Simulation summary

Os3P3Te2Se (No. 14), element: Te; r²SCAN+rVV10, harmonic; ratio of the frequencies just above and just below the lowest phonon gap in r2SCAN (1 for a gapless spectrum): 1.19; zero-point energy E_ZP from r2SCAN phonons: 44.8 meV atom⁻¹; entropy of lattice vibrations at 298 K at the r2SCAN level: 232.2 J/(mol K); mean vibration frequency of tellurium atoms with the r²SCAN meta-GGA: 173 cm^-1; mean force constant of Te (r2SCAN): 247 N/m; single-axis r.m.s. atomic displacement √⟨u²⟩ of Te at T = 0 K (r2SCAN meta-GGA): 0.0292 angstrom
ScPt2In2 (No. 194), element: Sc; r²SCAN, harmonic; ratio of the frequencies just above and just below the lowest phonon gap in r2SCAN (1 for a gapless spectrum): 1; zero-point energy E_ZP from r2SCAN phonons: 21.3 meV atom⁻¹; entropy of lattice vibrations at 298 K at the r2SCAN level: 214.0 J/(mol K); mean vibration frequency of scandium atoms with the r²SCAN meta-GGA: 142 cm^-1; mean force constant of Sc (r2SCAN): 56 N/m; single-axis r.m.s. atomic displacement √⟨u²⟩ of Sc at T = 0 K (r2SCAN meta-GGA): 0.0538 angstrom
BaPt3Zn2 (No. 191); r²SCAN, harmonic; ratio of the frequencies just above and just below the lowest phonon gap in r2SCAN (1 for a gapless spectrum): 1.24; zero-point energy E_ZP from r2SCAN phonons: 22.6 meV atom⁻¹; entropy of lattice vibrations at 298 K at the r2SCAN level: 247.8 J/(mol K)
BiScO4 (No. 13); r²SCAN, harmonic; ratio of the frequencies just above and just below the lowest phonon gap in r2SCAN (1 for a gapless spectrum): 1; zero-point energy E_ZP from r2SCAN phonons: 64.6 meV atom⁻¹; entropy of lattice vibrations at 298 K at the r2SCAN level: 115.2 J/(mol K)
SiO2 (I-42d), element: O; r²SCAN, harmonic; ratio of the frequencies just above and just below the lowest phonon gap in r2SCAN (1 for a gapless spectrum): 1.07; zero-point energy E_ZP from r2SCAN phonons: 105.6 meV atom⁻¹; entropy of lattice vibrations at 298 K at the r2SCAN level: 41.7 J/(mol K); mean vibration frequency of oxygen atoms with the r²SCAN meta-GGA: 545 cm^-1; mean force constant of O (r2SCAN): 420 N/m; single-axis r.m.s. atomic displacement √⟨u²⟩ of O at T = 0 K (r2SCAN meta-GGA): 0.0611 angstrom; vs experiment: SiO2 (P3221): standard entropy 41.46 J/(mol K) (298.15 K, low-temperature calorimetry)
LaAl4 (No. 139); r²SCAN+rVV10, harmonic; ratio of the frequencies just above and just below the lowest phonon gap in r2SCAN (1 for a gapless spectrum): 1.14; zero-point energy E_ZP from r2SCAN phonons: 39.0 meV atom⁻¹; entropy of lattice vibrations at 298 K at the r2SCAN level: 147.5 J/(mol K)
NiAs-type magnesium telluride (MgTe), element: Te; r²SCAN+rVV10, harmonic; ratio of the frequencies just above and just below the lowest phonon gap in r2SCAN (1 for a gapless spectrum): 1.14; zero-point energy E_ZP from r2SCAN phonons: 26.1 meV atom⁻¹; entropy of lattice vibrations at 298 K at the r2SCAN level: 75.8 J/(mol K); mean vibration frequency of tellurium atoms with the r²SCAN meta-GGA: 98 cm^-1; mean force constant of Te (r2SCAN): 82 N/m; single-axis r.m.s. atomic displacement √⟨u²⟩ of Te at T = 0 K (r2SCAN meta-GGA): 0.0395 angstrom; vs experiment: MgTe (phase not stated): standard entropy 74.5 J/(mol K) (298 K)
VCoGa2 (No. 62); r²SCAN, harmonic; ratio of the frequencies just above and just below the lowest phonon gap in r2SCAN (1 for a gapless spectrum): 1; zero-point energy E_ZP from r2SCAN phonons: 33.7 meV atom⁻¹; entropy of lattice vibrations at 298 K at the r2SCAN level: 126.4 J/(mol K)
half-Heusler ScPtSb (No. 216); r²SCAN+rVV10, harmonic; ratio of the frequencies just above and just below the lowest phonon gap in r2SCAN (1 for a gapless spectrum): 1.33; zero-point energy E_ZP from r2SCAN phonons: 30.2 meV atom⁻¹; entropy of lattice vibrations at 298 K at the r2SCAN level: 102.6 J/(mol K)
Ba6Gd2Te3O18 (No. 71); harmonic phonons (r²SCAN, with PBEsol's Born charges); ratio of the frequencies just above and just below the lowest phonon gap in r2SCAN (1 for a gapless spectrum): 1.18; zero-point energy E_ZP from r2SCAN phonons: 56.2 meV atom⁻¹; entropy of lattice vibrations at 298 K at the r2SCAN level: 742 J/(mol K); lattice specific heat at 298 K in the harmonic approximation (r2SCAN): 583 J/(mol K)
aluminum orthophosphate (AlPO4) (No. 2); r²SCAN, harmonic; ratio of the frequencies just above and just below the lowest phonon gap in r2SCAN (1 for a gapless spectrum): 1.17; zero-point energy E_ZP from r2SCAN phonons: 103.7 meV atom⁻¹; entropy of lattice vibrations at 298 K at the r2SCAN level: 75.6 J/(mol K); vs experiment: AlPO4 (phase not stated): standard entropy 90.8 J/(mol K) (single crystal, 298 K)
TiIr2Zn (Fm-3m), element: Zn; r²SCAN, harmonic; ratio of the frequencies just above and just below the lowest phonon gap in r2SCAN (1 for a gapless spectrum): 1.1; zero-point energy E_ZP from r2SCAN phonons: 33.7 meV atom⁻¹; entropy of lattice vibrations at 298 K at the r2SCAN level: 125.2 J/(mol K); mean vibration frequency of zinc atoms with the r²SCAN meta-GGA: 194 cm^-1; mean force constant of Zn (r2SCAN): 154 N/m; single-axis r.m.s. atomic displacement √⟨u²⟩ of Zn at T = 0 K (r2SCAN meta-GGA): 0.0382 angstrom